Within TASK, Na₆O₂ClBr (Cmmm, #65) is found to have a calculated smallest direct gap of 4.583 eV.
Within MS2, Rb₂LiIrI₆ (P3̄m1, #164) (at 1 GPa) is found to have a calculated smallest direct gap of 1.729 eV.
Within rVV10, C₆N₆Te₃ (P2₁/m, #11) (constrained to the C₆N₆Se₃ lattice) is found to have a calculated smallest direct gap of 0.529 eV.
SeO2 (Pmc21) was studied in PBE0, where its calculated smallest direct gap equals 6.226 eV and its median energy of the optical transitions equals 9.462 eV.
silica (SiO₂) (I4₁/amd, #141) was studied in DD-RSH-CAM, where its calculated smallest direct gap equals 11.83 eV. In the lab, SiO2 (P42/mnm) shows an optical gap of 8.75 eV (single crystal, 290 K, optical absorption threshold).
RbLi₂BiBr₃Cl₃ (P1, #1) (+0.5% equibiaxial strain in (100)) was studied in HSE, where its calculated smallest direct gap equals 4.563 eV.
BaInAlF6 (P312) was studied in HSE, where its calculated smallest direct gap equals 5.107 eV.
Within r²SCAN, Cd₂Mg₂SeTe₃ (P3m1, #156) (+3% shear deformation between [11̄00] and [112̄0]) is found to have a calculated smallest direct gap of 1.673 eV.
Within PBEsol+D3(BJ), InGa₂AlSb₄ (I4̄, #82) (+3% axial strain in the [110] direction) (remark: doubtful: the gap is so narrow that the bands may be crossed or inverted) is found to have a calculated smallest direct gap of 0.096 eV.
Li₅CuO₄ (C2/m, #12) was studied in PBEsol+U+D3(BJ), where its calculated smallest direct gap equals 1.375 eV.
Within GW (G0W0@PBE), strontium nitride chloride (Sr₂NCl) (P6₃/mmc, #194) (constrained to the Ca₂NCl lattice) is found to have a calculated smallest direct gap of 2.599 eV.
carbon tetrachloride (CCl₄) (Cmc2₁, #36) was studied in r2SCAN+D3(BJ), where its calculated smallest direct gap equals 4.761 eV.
Cs₂Rb₂KCuSb₂ (R3̄m, #166) (-1% equibiaxial strain in (101̄0)) was studied in GGA-PBEsol, where its calculated smallest direct gap equals 1.010 eV.
Within mTASK, InSnO₃ (P3̄1m, #162) (-1.6% equibiaxial strain in (0001)) is found to have a calculated smallest direct gap of 2.574 eV.
Mo₂W₂S₇Te (P3m1, #156) (+0.8% axial strain in the [112̄0] direction) was studied in HSE06+D3, where its calculated smallest direct gap equals 1.520 eV, its hole mass (harmonic mean over directions) equals 1.206 m_e, its energy relative to the unstrained cell equals 0.373 meV/atom and its uniaxial stress, positive in tension equals 1.793 GPa.
TiSn2S4Se2 (P-3m1) was studied in rVV10+SOC, where its calculated smallest direct gap equals 0.172 eV.
Pb₂SnSTe₂ (P3m1, #156) was studied in LDA (remark: doubtful: the gap is so narrow that the bands may be crossed or inverted), where its calculated smallest direct gap equals 0.134 eV.
wurtzite magnesium sulfide (112̄0) (10.1 Å thick) was studied in GW (G0W0@r2SCAN), where its calculated smallest direct gap equals 5.800 eV.
Zr₃TiO₈ (I4̄2m, #121) (+0.8% equibiaxial strain in (001)) was studied in HSE, where its calculated smallest direct gap equals 5.185 eV.
Li₂AgPS₄ (I4̄2m, #121) was studied in GGA-PBEsol, where its calculated smallest direct gap equals 2.418 eV.
Within QSGW, SrPdTe (F4̄3m, #216) is found to have a calculated smallest direct gap of 1.143 eV.
Si₇Ge₂Sn₅ (R3m, #160) (-1.6% equibiaxial strain in (101̄0)) was studied in HSE, where its calculated smallest direct gap equals 0.230 eV.
InGa₂P₂As (I4̄m2, #119) (at 1 GPa) was studied in evGW0@r2SCAN, where its calculated smallest direct gap equals 1.815 eV.
WMoSe₃Te (P3m1, #156) was studied in r2SCAN+D3(BJ), where its calculated smallest direct gap equals 1.312 eV.
Ca₅Se₄Te (I4/m, #87) (under biaxial strain of -3% in the (001) plane, other dimensions fixed) was studied in HSE, where its calculated smallest direct gap equals 3.230 eV.
Sr3AsCl3 (Pm-3m) was studied in LDA, where its calculated smallest direct gap equals 1.267 eV.
Within M06-2X, C₁₄H₁₄Cl₂N₂OHg (P1̄, #2) is found to have a calculated smallest direct gap of 5.346 eV.
Lu₄S₃O₄ (Amm2, #38) (constrained to the Y₄S₃O₄ lattice) was studied in RS-DDH, where its calculated smallest direct gap equals 3.123 eV.
Ga4As3Sb (R3m) was studied in HSE, where its calculated smallest direct gap equals 0.379 eV. In the lab, GaAs0.75Sb0.25 (alloy, F-43m) shows a band gap of 1.08 eV (film, 300 K, photoemission).
Within HSE, Ca2TeI2 (R-3m) (on the lattice of Sr2TeI2) is found to have a calculated smallest direct gap of 4.101 eV.
Within HSE12s, strontium carbonate (SrCO₃) (R3m, #160) is found to have a calculated smallest direct gap of 6.899 eV, a hole mass (harmonic mean over directions) of 1.827 m_e, a shear modulus (Hill average) of 32.88 GPa, a Young's modulus (Hill average) of 82.70 GPa, an elastic constant C11 of 149.8 GPa and an elastic constant C12 of 46.37 GPa. When SrCO3 (Pnma) is measured, the shear modulus is 31 GPa (Brillouin scattering).
Cd5HgTe6 (C2) was studied in HSE, where its calculated smallest direct gap equals 1.212 eV.